| compound | space group | system | functional | remark | result |
|---|---|---|---|---|---|
| NiAs-type RhTe | - | (10-11) surface plane, terminated by a half layer of Rh, with Te beneath | r2SCAN meta-GGA | - | tensile surface stress averaged over directions 1.1 N/m |
| AgAu2Ba8Ni | P2/m | - | r2SCAN meta-GGA | - | resistivity times mean free path along worst axis 52.8 ×10⁻¹⁶ Ω m² |
| MgCdHfO4 | P4122 | - | a hybrid's calculation of manganese's light (HSE06 ΔSCF on r²SCAN+U's structure, scaled to measurement) | - | energy of Mn²⁺'s emission 1.7 eV |
| NiMoF6 | R-3 | +2.4% uniaxial strain along [0001], other dimensions held | HSE06 hybrid DFT | - | theoretical smallest direct gap 2.351 eV; largest spin moment on one atom 1.810 μB; energy relative to the unstrained cell 2.002 meV/atom; uniaxial stress, positive in tension 1.992 GPa |
| AsB2P | I-42d | electrons | HSE06 + SOC | - | Seebeck coefficient at 900 K (doping 1e+18 per cm³) -658 μV/K; Seebeck coefficient at 900 K (doping 1e+19 per cm³) -461 μV/K; Seebeck coefficient at 900 K (doping 1e+20 per cm³) -269 μV/K; Seebeck coefficient at 900 K (doping 1e+21 per cm³) -112 μV/K |
| ordered BaHf0.5Zr0.5Sb2 | P2/m | - | HSE06 hybrid DFT | - | density of states within about 0.2 eV of the Fermi level 0.135 states/eV per atom |
| SrAg3In9 | C2/m | - | r2SCAN meta-GGA | - | bulk modulus 50 GPa |
| PbMgBr4 | P2/m | - | r²SCAN+rVV10 shifted to the HSE06 gap | - | onset of direct absorption at 1 per μm 4.40 eV; theoretical onset above band gap 0.65 eV; onset of direct absorption at 10 per μm 4.55 eV; direct absorption at 589 nm 0.00 per μm; efficiency of an ideal solar cell 0.5 μm thick by direct absorption 0.0 % |
| MnPdZn | P4/mmm | - | r2SCAN meta-GGA | - | density 8.72 g/cm³; energy above competing phases 28 meV/atom; cohesive energy 3.33 eV/atom; states at Fermi level 0.30 per eV per atom |
| C4H8Cl2GeO2 | C2/c | - | r²SCAN+rVV10 and r²SCAN | - | strongest infrared line 840 cm-1; strongest infrared line's intensity 389 km/mol; total infrared intensity 2014 km/mol; highest polar longitudinal frequency 3120 cm-1 |
| K2MgCr2O8·2H2O | P-1 | - | r2SCAN meta-GGA | - | electrons per atom (filled shells, K 3p) 6.0; band centre from the valence band top (filled shells, K 3p) -10.68 eV; electrons per atom (filled shells, Cr 3d) 3.9; band centre from the valence band top (filled shells, Cr 3d) -3.38 eV; electrons per atom (filled shells, O 2p) 4.9; band centre from the valence band top (filled shells, O 2p) -2.07 eV |
| 1T-Se2Ti | P-3m1 | - | r²SCAN+D4 | - | shear modulus 23 GPa; Young's modulus 56 GPa |
| Ni3MnSe4 | P-43m | - | r2SCAN meta-GGA | - | elastic constant (C11) 70.1 GPa; elastic constant (C12) 24.9 GPa; elastic constant (C44) 19.4 GPa |
| La2CoSnO6 | P21/c | - | r²SCAN+U | - | mean Bader basin volume (La) 17.9 Å³; mean Bader basin volume (Co) 9.1 Å³; mean Bader basin volume (Sn) 9.6 Å³; mean Bader basin volume (O) 12.8 Å³ |
| Fe3GaRh4 | P4/mmm | - | r2SCAN meta-GGA | - | magnetisation 1.43 T; spin polarisation at Fermi level -73 % |
| Cu2SeSiTe2 | Cmc2_1 | electrons | HSE06 + SOC | - | Seebeck coefficient at 900 K (doping 1e+18 per cm³) -492 μV/K; Seebeck coefficient at 900 K (doping 1e+19 per cm³) -463 μV/K; Seebeck coefficient at 900 K (doping 1e+20 per cm³) -272 μV/K; Seebeck coefficient at 900 K (doping 1e+21 per cm³) -104 μV/K |
| CaHOF | Pmn21 | (010) surface, 11.1 Å film | r2SCAN meta-GGA | - | surface electron affinity 1.32 eV |
| FeMn3S6 | R-3 | - | r2SCAN meta-GGA | - | net moment 0.70 μB/atom |
| Ca2Rb2S6U | C2/m | - | r²SCAN+rVV10 | - | mean Bader basin volume (Rb) 28.5 Å³; mean Bader basin volume (Ca) 13.4 Å³; mean Bader basin volume (U) 17.3 Å³; mean Bader basin volume (S) 34.2 Å³ |
| Ba2O6RuSc | Fm-3m | - | MACE-MPA-0 (machine-learned potential) | not the ground state; without LO-TO splitting | top optical phonon 718 cm-1 |
| Bi7Cu16MnO32 | C2 | - | r²SCAN+U | - | energy of formation -0.96 eV/atom |
| alpha-O2Pt | P6_3mc | C incorporated on the O sublattice, Wyck. 2b, frac. coords. 1/3 2/3 0.39 | r²SCAN+rVV10 with HSE06 band edges | further charges may be stable | emission width at 300 K (hole capture at charge -1) 0.38 eV |
| NiO2F2 | P-1 | - | r²SCAN+rVV10 | - | lowest optical phonon at the zone centre (negative if imaginary) 162.8 cm⁻¹ |
| MnSiON | Pca21 | - | r²SCAN+U and HSE06 | - | largest shear thickness coupling k2 9.9 %; largest clamped film e31f 0.87 C/m²; largest harvesting figure 6.2 GPa |